Calculated properties

HSE06+D3(BJ) gives the vanadium tin platinum sulfide VSnPtS6 in Cm a magnetization M of 0.12 μB/atom.

r2SCAN predicts that the La-Mg-In compound LaMgIn3 in I-4m2 has a Bader partial charge averaged over La sites of 1.38 e, a Bader partial charge averaged over Mg sites of 1.45 e and a Bader partial charge averaged over In sites of -0.95 e.

HSE06 gives VCr3CN in Imm2 a mean atomic volume of 9.4 A^3/atom.

r2SCAN+rVV10 predicts that BaCd2AuZn in I4mm (on the lattice of BaMg2AuZn) has a density of states N(E) averaged over approximately E_F ± 0.2 eV of 0.579 states/eV per atom.

r2SCAN+U predicts that CsInNpCl6 in P312 has an average QTAIM atomic volume of Cs of 40.2 Å3, an average QTAIM atomic volume of In of 31.9 Å3, an average QTAIM atomic volume of Np of 18.5 Å3 and an average QTAIM atomic volume of Cl of 36.0 Å3.

r2SCAN predicts that the Nb-Pt-In compound NbPt12In3 in P4/mmm has an average QTAIM atomic volume of Nb of 11.4 Å3, an average QTAIM atomic volume of Pt of 17.2 Å3 and an average QTAIM atomic volume of In of 12.9 Å3.

PBEsol gives the Sr-Au-Ga-Al compound SrAu2GaAl in I-4m2 a formation enthalpy of -0.62 eV per atom.

r2SCAN+rVV10 predicts that the strontium copper nitride Sr2CuN2 in I4/mmm has a bulk modulus B_0 of 78 GPa.

HSE06 gives the Sc-Ni-Zn compound Sc3Ni2Zn in P4/mmm a calculated band gap of 0.00 eV.

optB88-vdW gives the rubidium copper titanium sulfide Rb2Cu2TiS4 in P42/mcm a lattice parameter along the a axis of 5.604 Å and a unit cell dimension c of 13.164 Å. In experiments on Rb2Cu2TiS4 (P42/mcm), a = 5.605, c = 13.154 Å (153 K, X-ray diffraction).

r2SCAN+rVV10 predicts that amorphous Si–C (22 at.% Si and 78 at.% C, 2.014 g/cm3) (remark: a learned potential made the glass) has a harmonic lattice specific heat C_V at 100 K of 0.202 kJ/(kg K), a harmonic lattice specific heat C_V at 150 K of 0.370 kJ/(kg K), a harmonic lattice specific heat C_V at 200 K of 0.530 kJ/(kg K), a harmonic lattice specific heat C_V at 250 K of 0.671 kJ/(kg K), a harmonic lattice specific heat C_V at 300 K of 0.795 kJ/(kg K) and a harmonic lattice specific heat C_V at 400 K of 0.991 kJ/(kg K).

HSE06 predicts that ordered Sn0.5Ge0.25Si0.25 in I-42d has a calculated band gap of 0.60 eV.